Simulation summary

GGA-PBE predicts that tetragonal NiRuWTi (P4mm) has a lowest optical phonon frequency at Γ (imaginary shown as negative) of 141.7 cm⁻¹. VASP (PBEsol with hybrid band edges) gives 10^18.05 cm⁻³ Ga-doped 4H-SiC from growth at 1400 °C and anion share 1 a log10 of the hole concentration in cm⁻³ of 15.07, a log10 of the compensating charge density in cm⁻³ of 13.86, a log10 dopant solubility [cm^-3] of 17.80 and a supersaturation (μ − μ_sat) of 0.155 eV. HSE gives orthorhombic CaLiSb (Pnma) a theoretical E_gap of 1.16 eV. As measured, ZrO2 (monoclinic, P21/c) has a smallest direct gap of 5.3 eV (electron energy loss spectroscopy). GW (G0W0@PBEsol) predicts that ferroelectric orthorhombic zirconia has a theoretical direct band gap of 5.544 eV. PBEsol+DMFT at 1200 K gives trigonal cobalt antimonate (P3̄1m) (double counting: following, kelvin: 1200) a percentage of magnetic-ion-derived states at the poorer edge of the DMFT gap Eg, reported as 0 if Eg is zero or set by a wide band of 0.0 %. HSE predicts that Cs2Au2ZnAs2 (C2/m) has a theoretical E_gap of 2.17 eV. In the lab, unstrained ScN (Fm-3m) shows a volume of 11.39 Å³/atom (diffraction). SevenNet-l3i5 (machine-learned potential) gives rock salt scandium nitride (biaxially strained by +2.25% in the (001) plane) a volume of 11.8 Å3/atom. Experiment gives Mg (P63/mmc) a resistivity of 4.5 μΩ cm (hcp, 293 K). GGA-PBEsol gives hexagonal close-packed magnesium (remark: doubtful) an electrical resistivity at 300 K of 3.7 μΩ cm. r²SCAN gives orthorhombic Rh₇Li₇B₄ (Cmmm) a D_calc of 6.08 g cm⁻³, an E_hull (compound itself excluded from the hull) of 10 meV/atom, a cohesive energy of the solid of 4.54 eV per atom and a DOS(EF) of 0.31 per eV per atom. r²SCAN predicts that triclinic Re₂Na₇N₇ (P1) has a D_calc of 3.93 g cm⁻³, an E_hull (compound itself excluded from the hull) of 28 meV/atom and a cohesive energy of the solid of 3.92 eV per atom. DFT-LDA gives trigonal zinc silicon nitride (P3m1) a lowest optical phonon frequency at Γ (imaginary shown as negative) of 169.5 cm⁻¹. PW91 predicts that hexagonal AlSrSi (P6̄m2) has a DOS near EF (about ±0.2 eV) of 0.409 states/eV per atom and a mean magnitude of the group velocity on the Fermi surface of 5.755 10⁵ m/s. r²SCAN predicts that A15 Ta3Au (Pm-3n) has a total magnetic moment per atom of 0.11 μ_B/atom. rev-vdW-DF2 predicts that a two-dimensional structure of α-tin selenide (Pnma) (4 monolayers) (remark: doubtful) has an energy of cleavage of 0.46 J/m². As measured, CuInSe2 (I-42d) has a density of 5.77 g/cm³ (chalcopyrite) and a = 5.785, c = 11.596 Å (diffraction). GGA-PBEsol gives chalcopyrite copper indium diselenide (I4̄2d) a D_calc of 5.784 g cm⁻³, a nearest-neighbor distance averaged over all atoms of 2.452 angstrom, a length of lattice vector a of 5.768 angstrom, a lattice constant c of 11.61 angstrom and an average distance from the Se site to its 4 nearest neighbors of 2.508 angstrom. DFT-LDA gives a (1 0 0) slab of tetragonal NiCoTiSi₂ (I4̄m2) (d_slab = 7.1 Å) (remark: doubtful: it includes the strain energy of another functional's geometry) a surface energy γ of 2.67 J/m².